First-principles data

Q: What does PET-OMAD-S (machine-learned potential) give for NbHf₃C₄ (Pm3̄m)?
A: The average volume per atom is 11.9 Å3/atom.

In the lab, unstrained BN (F-43m) shows a volume of 5.91 Å³/atom (diffraction).
Q: What does DFT (PBEsol) give for w-BN (P63mc) (-2% biaxial strain in the (10-10) plane)?
A: The average volume per atom is 5.7 Å3/atom.

Task: estimate the DFT-LDA result for fluoroperovskite CaCsF₃ (at 6 GPa).
Answer: average volume per atom 16.1 Å3/atom

Experimentally, unstrained Zn (P63/mmc) has a volume of 15.21 Å³/atom (diffraction).
Task: estimate the MACE-MPA-0 (machine-learned potential) result for hexagonal close-packed Zn (+3.6% uniaxial strain along [11-20]).
Answer: average volume per atom 15.1 Å3/atom

In experiments on AuRbTe (Pmma), the volume is 36.20 Å³/atom (diffraction).
Q: What does r2SCAN meta-GGA give for AuRbTe (Pmma)?
A: The average volume per atom is 39.4 Å3/atom.

Experiment gives AlCu (C2/m) a volume of 14.03 Å³/atom (diffraction).
Task: estimate the DFT (PBE) result for AlCu (Pm3̄m).
Answer: average volume per atom 13.5 Å3/atom

In the lab, KLaO2 (R-3m) shows a volume of 18.49 Å³/atom (diffraction).
Q: What does r2SCAN meta-GGA give for KLaO2 (Fd-3m)?
A: The average volume per atom is 18.4 Å3/atom.

Q: What does r2SCAN meta-GGA give for SnAgSeI (P3m1)?
A: The average volume per atom is 32.4 Å3/atom.

Q: What does r2SCAN meta-GGA give for MnNi3Be2 (Cmmm)?
A: The average volume per atom is 10.0 Å3/atom.

Task: estimate the r2SCAN+rVV10 result for Cu₃O₁₀Cl₂ (R3̄m).
Answer: average volume per atom 13.1 Å3/atom

Task: estimate the optB86b-vdW result for PaSe₂Br (P2₁/m).
Answer: average volume per atom 27.5 Å3/atom

Task: estimate the HSEsol result for AlCsTe₂ (I4̄2d).
Answer: average volume per atom 38.4 Å3/atom

When CaGe2O5 (P1) is measured, the volume is 11.28 Å³/atom (diffraction).
Task: estimate the DFT (PBE) result for monoclinic CaGe₂O₅.
Answer: average volume per atom 11.9 Å3/atom

Q: What does EAM (force field) give for W₃Ta₂ (R3̄m)?
A: The average volume per atom is 16.6 Å3/atom.

Q: What does r2SCAN meta-GGA give for BaLi₂F₄ (P2)?
A: The average volume per atom is 11.7 Å3/atom.

When Ir (Fm-3m) at ambient pressure is measured, the volume is 14.15 Å³/atom (diffraction).
Q: What does GFN1-xTB (tight binding) give for face-centered cubic Ir (at 12 GPa)?
A: The average volume per atom is 14.5 Å3/atom.